Laboratory data

[lab-measured] K2Mo9S11 (R-3c, hexagonal axes, Z = 6, 293 K, diffraction): volume of the unit cell = 2680 Å³